La2Fe2Al (space group P4/mbm) by r2SCAN -> local magnetic moment on La -0.20 Bohr magnetons, local magnetic moment on Fe 2.55 Bohr magnetons, local magnetic moment on Al -0.09 Bohr magnetons
LaCuS$_{2}$ (lanthanum copper sulfide) (space group P2$_{1}$/c, no. 14) by r2SCAN -> average longitudinal optical (LO) phonon energy 31 meV
Mg-Y-Cu-Ni compound Mg$_{3}$Y$_{6}$Cu$_{2}$Ni (space group Cmmm, no. 65), -1% biaxial strain in the (010) plane by r2SCAN -> atomic volume 23.9 A^3/atom
Ba1 Cl1 Cu1 O4 P1 (space group P2$_{1}$2$_{1}$2$_{1}$, no. 19) by r2SCAN -> effective mass of electrons 18.00 mₑ
alpha-B (space group R-3m), -0.8% uniaxial strain along [11-20] by r2SCAN -> atomic volume 7.2 A^3/atom; vs measured: unstrained B (R-3m): volume 7.32 Å³/atom (diffraction)
B8 Cu1 Dy2 O16 (space group P2$_{1}$/c, no. 14) by r2SCAN -> ρ 4.59 g/cm^3
ordered Sr$_{0.5}$Ca$_{0.5}$SnP (space group P4mm, no. 99) by r²SCAN+rVV10 -> shear modulus 29.2 GPa, modulus of elasticity 73.4 GPa, Poisson's ratio ν 0.26, ρ 4.41 g/cm^3, bulk modulus under hydrostatic loading 50.2 GPa, universal anisotropy factor A$_{U}$ 1.5
YNb$_{6}$Cl$_{18}$ (yttrium niobium chloride) (space group R$\bar{3}$, no. 148) by r²SCAN+rVV10 -> EFG V$_{zz}$ (Y) -0.68 ×10²¹ V/m², EFG asymmetry parameter η at the Y site 0.00, EFG V$_{zz}$ (Nb) -7.06 ×10²¹ V/m², EFG asymmetry parameter η at the Nb site 0.01, Nb NQCC (absolute value) 54.6 MHz, maximum niobium nuclear quadrupole resonance (NQR) frequency 9.11 MHz
KBa$_{4}$Np$_{3}$O$_{12}$ (potassium barium neptunium oxide) (space group Im$\bar{3}$m, no. 229) by r2SCAN -> valence-band separation E$_{v1}$ − E$_{v2}$ within the VBM spin channel 0.01 eV
Li1 Na1 Ra1 Se4 Sn1 (space group I$\bar{4}$, no. 82) by PBEsol+SOC (remark: doubtful) -> directionally averaged hole effective mass (harmonic mean) 0.516 mₑ
La-Rh-Cd compound La$_{2}$Rh$_{2}$Cd (space group P4/mbm, no. 127) by r2SCAN -> mean Bader basin volume V$_{Bader}$ of La 21.6 Å^3, mean Bader basin volume V$_{Bader}$ of Rh 24.1 Å^3, mean Bader basin volume V$_{Bader}$ of Cd 25.3 Å^3
Sr5Ga6 (space group Cmmm) by r2SCAN -> elastic constant C$_{11}$ 82.9 GPa, elastic constant C$_{12}$ 20.9 GPa, elastic constant C$_{13}$ 20.2 GPa, elastic constant C$_{22}$ 48.5 GPa, elastic constant C$_{23}$ 24.6 GPa, elastic constant C$_{33}$ 54.6 GPa
ZnGa2SiS6 (space group C2), no spin by r²SCAN+rVV10 -> atomic volume 21.1 A^3/atom
PdSnS$_{4}$ (palladium tin sulfide) (space group C2/m, no. 12) by r²SCAN+rVV10 -> shear modulus 27.3 GPa, modulus of elasticity 68.1 GPa, Poisson's ratio ν 0.25, ρ 4.74 g/cm^3, bulk modulus under hydrostatic loading 35.0 GPa, universal anisotropy factor A$_{U}$ 3.8
3R-calcium digermanide by r2SCAN -> Re(ε) at 633 nm 21, Im(ε) at 633 nm 11
CaSc2O4 (space group Pnma), (302) surface by r2SCAN -> surface energy σ 1.41 J m-2
Bi2 Na2 O2 S1 Se1 (space group P4mm, no. 99), -1.5% uniaxial strain along [001] by r2SCAN -> length of lattice vector a 4.053 Å, c 9.254 Å, ρ 6.631 g/cm^3, average nearest-neighbor distance ⟨d$_{NN}$⟩ 2.530 Å, shortest Na–neighbor distance in the first coordination shell 2.685 Å, first-shell Na bond distance (max.) 2.866 Å
ordered CuTe$_{0.25}$S$_{0.75}$ (space group Pmn2$_{1}$, no. 31) by r²SCAN+rVV10 -> heat of formation -0.21 eV atom⁻¹
In3Al2As5 (space group R3m) by SevenNet-l3i5+D3(BJ) (machine-learned potential) -> softest optical mode frequency at q = 0 (negative if unstable) 32.18 1/cm
LaCuTe (lanthanum copper telluride) (space group P4/nmm, no. 129), on the lattice of LaAuTe by PBEsol -> softest optical mode frequency at q = 0 (negative if unstable) -57.94 1/cm
α-Gd$_{2}$NCl$_{3}$ by r2SCAN -> average on-site IFC (Gd) 174 N/m, average on-site IFC (N) 193 N/m, average on-site IFC (Cl) 64 N/m
CsCdPO$_{4}$ (cesium cadmium orthophosphate) (space group P2$_{1}$, no. 4) by r²SCAN shifted to the HSE06 gap -> refractive index in the long-wavelength limit 1.64, clamped-ion dielectric permittivity ε(∞) 2.70, optical constant n at 589 nm 1.66, optical anisotropy Δn in the long-wavelength limit 0.012, birefringence (λ = 589 nm) 0.013, Abbe number 56
KLaTe2 (space group R-3m), F on Te's site, in the growth that favours it most by r²SCAN+rVV10 with HSE06 band edges -> defect formation energy E^f for a mid-gap Fermi level 0.37 eV
ordered Sb$_{2}$Te$_{2}$Se$_{0.5}$S$_{0.5}$ (space group P2/m, no. 10) by LDA -> heat of formation -0.19 eV atom⁻¹